Calculated properties

compound	symmetry	system	functional	remark	result	measured
Ba$_3$Ir(CN)$_3$	P6$_3$/m	-	HSE06	-	theoretical electronic band gap 1.1 eV	-
GdB2C	I41/amd	-	r²SCAN	-	crystallographic density D$_x$ 6.84 g/cm3; energy relative to the most stable decomposition products 87 meV atom⁻¹; cohesive energy per atom 6.48 eV per atom; DOS(E$_F$) 0.15 per eV per atom	-
KLuZnPo$_3$	Cmcm	-	r²SCAN+rVV10	-	atomic volume 34 Å^3/atom	-
NaGeON	Pca21	-	r²SCAN	-	formation energy per atom -1.2 eV per atom	-
MoAsP	Cmc2$_1$	-	r²SCAN	-	atomic volume 16 Å^3/atom	-
alpha-Sn	Fd-3m	-2% biaxial strain in the (001) plane	GGA-PBE	-	electronic DOS in a window of about ±0.2 eV centered on the Fermi energy 0.059 states/eV per atom	-
Li$_5$SbO$_5$	C2/m	+3% uniaxial strain along [001]	GGA-PBE	doubtful	orientationally averaged effective hole mass (harmonic average) 2.224 m_0	-
In$_2$AlSb$_3$	I$\bar{4}$m2	-	PBE+D3(BJ)	-	theoretical electronic band gap 0.3 eV	-
SnN$_3$	R$\bar{3}$m	-	r²SCAN	-	atomic volume 11 Å^3/atom	-
Ti2HfC3	I4/mmm	-	PET-OMAD-S (machine-learned potential)	-	formation energy per atom -0.9 eV per atom	-
Te2SO7	Pmn21	-	HSE06	-	theoretical smallest valence-to-conduction band separation at the same k-point 5.01 eV	-
K$_4$Li$_3$Be$_3$(BF$_4$)F$_{12}$	Cc	-	r²SCAN+rVV10	-	atomic volume 15 Å^3/atom	-
HfZrCSi	P4/mmm	-	GGA-PBEsol	-	θ$_D$ from the mean sound velocity 450.1 K	-
Tl$_2$Pd$_5$Se$_6$	R$\bar{3}$m	-	GGA-PBEsol	-	atomic volume 22 Å^3/atom	-
LaCu$_2$Si$_2$	I4/mmm	-	r²SCAN	-	atomic volume 17 Å^3/atom	-
CaPb$_3$Br$_8$	P$\bar{4}$3m	-	r²SCAN, of the electrons alone	-	birefringence Δn 0.000; refraction index 2.156	-
K$_2$MnPdF$_6$	P4/mmm	-	r²SCAN+U	-	highest magnetic moment on any atom 4.14 Bohr magnetons; magnetization 0.00 T; energy change from FM to the most stable non-FM ordering -147 meV per magnetic atom	-
PdAg2S	Cmcm	-	r²SCAN	-	formation energy per atom -0.2 eV per atom	-
rock-salt niobium monocarbide	-	-0.75% uniaxial strain along [001]	r²SCAN	-	atomic volume 11 Å^3/atom	unstrained NbC (Fm-3m): volume 11.16 Å³/atom (diffraction)
K$_2$Cu$_9$S$_6$	Pm	-	r²SCAN	-	formation energy per atom -0.5 eV per atom	-
tungsten oxytetrachloride (WOCl$_4$)	P4	-	r²SCAN+D4	-	formation energy per atom -1.4 eV per atom	WOCl4 (I4): formation enthalpy -671.11 kJ/mol (single crystal, 298.15 K, solution calorimetry)
InSe, doped with 10^15.3 cm⁻³ Zn, grown at 370 °C with anion share 1	-	-	HSE06 defect energies with PBEsol spin-orbit shift	-	acceptor ionisation energy 0.190 eV	-
β-lead(II) fluoride	-	-	PET-OMAD-S (machine-learned potential)	-	Hill shear modulus 19.09 GPa; Young's modulus (Voigt–Reuss–Hill average) 52.33 GPa; C$_{11}$ 95.65 GPa; C$_{12}$ 53.62 GPa; C$_{44}$ 17.90 GPa; Hill-averaged Poisson ratio 0.371	shear modulus 22.97 GPa (fluorite, 300 K, Hill average of single-crystal elastic constants, ultrasonic pulse), Young's modulus 60.6 GPa (β), C11 96.08 GPa (single crystal, single-crystal elastic measurement), C12 47.2 GPa (cubic, single crystal, 300 K), C44 24.54 GPa (fluorite, single crystal), Poisson's ratio 0.33 (β)
ScPb3S4	Pm-3m	-	GGA-PBEsol	-	formation energy per atom -0.7 eV per atom	-